{"formula": "NdNO4 (Pnma, Z = 4, 293 K, diffraction)", "source": "measured", "unit cell volume": "338.5 Å³, or 14.10 Å³ per atom"}
{"formula": "Cu3As2O8 (P21/c, 26 atoms per cell, diffraction)", "source": "measured", "unit cell volume": "308 Å³, or 11.85 Å³ per atom"}
{"formula": "Cs2ZrF6 (P-3m1, 9 atoms per cell, diffraction)", "source": "measured", "unit cell volume": "178.3 Å³, or 19.81 Å³ per atom"}
{"formula": "Ti3SiC2 (P63/mmc, 12 atoms per cell, powder X-ray diffraction)", "source": "measured", "unit cell volume": "143.5 Å³, or 11.96 Å³ per atom"}